Simulation summary

L21 Co₂TiAl, (210) facet / DFT-r2SCAN / γ_surf: 2.9 J/m2
CH₄N₂S (Pmc2₁) / r2SCAN+rVV10 shifted to the HSE06 gap / n_a(589 nm): 1.89 / refractive index for 589 nm light polarised parallel to the b-axis: 1.92 / n_c(589 nm): 1.69
Y₃Zn₄Si₄ (Immm) / DFT-r2SCAN / ρ × λ (worst axis): 26.6 ×10⁻¹⁶ Ω m²
Rb₃Fe(PO₄)₂ (C2/m) / r2SCAN+U / effective mass of electrons: 8.60 m₀
Sr3Fe2O4Cl2 (I4/mmm), at 300 K / r2SCAN+U / lattice heat conductivity: 3.4 W/(m·K) / lattice thermal conductivity κ_pure of isotopically pure material: 3.4 W/(m·K) / lattice thermal conductivity κ_L for 100 nm grains: 2.9 W/(m·K) / lattice thermal diffusivity α_L: 1.6 mm²/s / volumetric heat capacity at constant volume: 2.20 MJ/(m³ K) / heat-capacity-weighted anharmonic linewidth (% of frequency): 3.0
TcBr₄ (Pbca) / r2SCAN+rVV10 / effective mass of electrons: 11.00 m₀
NbSeSCl2 (P-1) / r2SCAN + SOC / spin-orbit-induced spin splitting in the valence band: 0.00 meV / valence-band linear Rashba/Dresselhaus spin-splitting coefficient: 0.00 eV Å / spin splitting of the conduction band: 0.00 meV / spin-splitting coefficient α for conduction electrons: 0.00 eV Å
CsCmW2O8 (C2/c) / DFT-r2SCAN / distance to the convex hull: 0.0 meV atom⁻¹ / E_coh: 6.29 eV/atom / ρ: 8.50 g/cm3 / total magnetization: 0.00 μB per formula unit / ΔH_f (incl. SOC): -2.683 eV/atom
PtAg₁₅ (P6̄m2), neutral Agᵢ defect, 32-atom supercell / r2SCAN+SOC / mean density of states in a window of roughly ±0.4 eV centred on E_F: 0.270 states/eV per atom
Ba₃B₂N₄ (Immm) / DFT-r2SCAN / occupation n_5p per Ba atom: 5.9 / DOS-weighted average of E − E_VBM over occupied Ba 5p states: -12.09 eV / occupation n_2p per B atom: 1.5 / DOS-weighted average of E − E_VBM over occupied B 2p states: -3.04 eV / occupation n_2p per N atom: 4.4 / DOS-weighted average of E − E_VBM over occupied N 2p states: -2.26 eV
SrPdGaSn (R3m) / DFT-r2SCAN / hyperbolic bandwidth: 0.00 eV / interband ε_2 averaged over 800–2500 nm: 19
Na₄La₂Br₉ (P3̄c1) / r2SCAN+rVV10 / distance to the convex hull: 59 meV atom⁻¹ / E_coh: 3.69 eV/atom / ρ: 3.80 g/cm3
MnCr₂S₄ (C2/m) / DFT-r2SCAN / cell volume per atom: 17 Å³/atom [measured: MnCr2S4 (Fd-3m): volume = 18.45 Å³/atom (diffraction)]
Ru₃PdAl₄ (Pmmm), (001) facet / the study of adsorption in the RPA (on RPBE's orbitals and structures) / ΔE_RPA(top − best non-top site) for CO: -0.50 eV
BaLaScHfO₆ (R3) / DFT-r2SCAN / ρ: 6.517 g/cm3 / mean nearest-neighbour (NN) spacing: 2.153 angstrom / cell length a: 5.706 angstrom / unit-cell parameter c: 16.15 angstrom / avg. distance from La to its 6 NNs: 2.440 angstrom / avg. distance from Sc to its 6 NNs: 2.142 angstrom
SrPd₆As₂ (P4/mmm) / DFT-r2SCAN / bare plasma frequency ω_pl: 4.10 eV / root-mean-square Fermi velocity: 4.42 ×10⁵ m/s / product of resistivity and mean free path: 14.1 ×10⁻¹⁶ Ω m² / lowest free-carrier plasma energy: 4.03 eV / plasma frequency along the direction where it is highest: 4.23 eV / ρλ product along the best axis: 13.8 ×10⁻¹⁶ Ω m²
LiNdTiO₄ (P4/nmm) / DFT-r2SCAN (remark: 4f levels left out) / distance to the convex hull: 14 meV atom⁻¹ / ρ: 5.22 g/cm3
Ag₂Au₈Zn₃ (Cmmm) / DFT-r2SCAN / ρ × λ (worst axis): 17.9 ×10⁻¹⁶ Ω m²
Mn₃RuPt₁₂ (P4/mmm) / DFT-r2SCAN / cell volume per atom: 15 Å³/atom
Y₇Pt₂Se₂ (Imm2) / DFT-r2SCAN (remark: metallic, and in good metals electrons carry most of the heat) / B/G ratio: 2.01 / longitudinal elastic wave velocity (v_l): 4.08 km s⁻¹ / S-wave velocity V_S: 2.23 km s⁻¹ / mean sound velocity v_m: 2.49 km s⁻¹ / Debye characteristic temperature: 251 K / κ_ph,min: 0.55 W/(m·K)
Cr23C6-type Fe₂₃B₆ (Fm3̄m) / r2SCAN+DMFT at 600 K with a fixed double counting / smaller of the magnetic-ion shares of the valence and conduction band edge states in DMFT, taken as 0 when no gap exists or a wide band sets it: 0.00 % / DMFT average long-lived local moment per Fe atom: 1.05 Bohr magnetons
Ca₃Nb₂O₈ (R3̄m) / SevenNet-0 (machine-learned potential) / lowest zone-center optical phonon frequency (negative if imaginary): -92.81 cm⁻¹
ordered Hg₀.₇₅Zn₀.₂₅S (I4̄2m), temperature: 300 / DFT-r2SCAN / phonon thermal conductivity along the c axis at room temperature from r2SCAN Boltzmann transport calculations: 0.55 W/(m·K)
GaAl₂Sb₃ (P3m1) / PET-OMat-S (machine-learned potential) / E_form: -0.1 eV/atom